Calculated properties

Na$_{2}$Y(CO$_{3}$)$_{2}$(OH) (C2/c, no. 15) by r²SCAN+rVV10 → principal component of the electric field gradient at the yttrium site 4.48 ×10²¹ V/m², Y-site field-gradient asymmetry parameter 0.78, principal component of the electric field gradient at the hydrogen site 3.98 ×10²¹ V/m², H-site field-gradient asymmetry parameter 0.02, H NQCC (absolute value) 0.275 MHz, highest H NQR frequency 0.207 MHz
amorphous Ni$_{56}$Mo$_{21}$B$_{23}$ (at.%) by r2SCAN (remark: a learned potential made the glass; not converged) → Seebeck coefficient at 300 K 1.3 μV K⁻¹
amorphous (La$_{2}$O$_{3}$)$_{0.427}$(Ta$_{2}$O$_{5}$)$_{0.162}$(HfO$_{2}$)$_{0.291}$(Bi$_{2}$O$_{3}$)$_{0.12}$ by r²SCAN+rVV10 (remark: a learned potential made the glass) → material density 7.53 g/cm^3
Mg$_{3}$Ca$_{4}$H$_{14}$ (P$\bar{6}$2m, no. 189) by r2SCAN → compression modulus 50 GPa
Al$_{5}$Sb$_{3}$Te$_{3}$ (Pmm2, no. 25) by r²SCAN+rVV10 → E above hull 7 meV per atom, cohesive energy of the solid 3.51 eV per atom, D$_{calc}$ 4.36 g/cm^3, ΔH$_{f}$ (incl. SOC) -0.356 eV per atom
C$_{4}$H$_{8}$ClN$_{3}$O (P2$_{1}$/c, no. 14) by r²SCAN+rVV10 → heat of formation -0.38 eV per atom
Sr2CrSbO6 (I4/m) by r²SCAN+U → largest on-site spin moment (sphere-integrated) 2.43 μ_B [observed: Sr2CrSbO6 (P-1): ordered moment = 2.368 μB (for Cr, 2 K, neutron powder diffraction)]
Co$_{5}$TaMg$_{2}$B$_{2}$ (P4/mbm, no. 127) by r2SCAN → largest on-site spin moment (sphere-integrated) 0.61 μ_B, energy change from the most favourable altermagnetic order to the most favourable competing order -0.3 meV per magnetic atom
AlY$_{2}$Si$_{2}$ (Immm, no. 71) by r²SCAN, with independent particles → film k at 248 nm 2.56, index of refraction of the film at 248 nm 1.85
ZnRuN$_{5}$H$_{13}$O$_{2}$Cl$_{4}$ (Cmc2$_{1}$, no. 36) by HSE06 → theoretical band gap E$_{g}$ 4.36 eV
ScAlCl6, sheet, +1.5% biaxial strain in its plane by PBEsol → ionization energy 8.08 eV
Ho$_{3}$TbS$_{6}$ (P2$_{1}$/m, no. 11), Mg replacing Tb (Mg$_{Tb}$) by DD-RSH-CAM (remark: 4f levels left out) → trap level E$_{t}$ − E$_{v}$ (−/+) 0.68 eV, trap depth E$_{c}$ − E$_{t}$ (−/+) 1.52 eV